When Zr2SiGe3 (Amm2) is calculated with BEEF-vdW (remark: doubtful: it includes the strain energy of another functional's geometry), the formation energy is -0.29 eV/atom.

When VNb (P4/nmm, #129) is calculated with MACE-MPA-0 (machine-learned potential), the formation energy is 0.04 eV/atom.

We ran r²SCAN on dicalcium silicide (P6₃/mmc, #194) and found that its formation energy is -0.49 eV/atom. Experimentally, Ca2Si (Pnma) has a formation enthalpy of -168 kJ/mol (powder, 298 K, Knudsen effusion mass spectrometry and microbalance).

We ran RPA@r²SCAN on Cr3Ge (Pm-3n) and found that its formation energy is -0.14 eV/atom.

We ran r²SCAN on CeEuV₂O₈ (I4̄m2, #119) and found that its formation energy is -3.16 eV/atom.

We ran revTPSS on Pd4Ge (P-1) and found that its formation energy is -0.39 eV/atom.

We ran r²SCAN+rVV10 on C14H14O2Se (P-1) and found that its formation energy is -0.09 eV/atom.

We ran r²SCAN+rVV10 on YTeI (Pmmn, #59) and found that its formation energy is -1.65 eV/atom.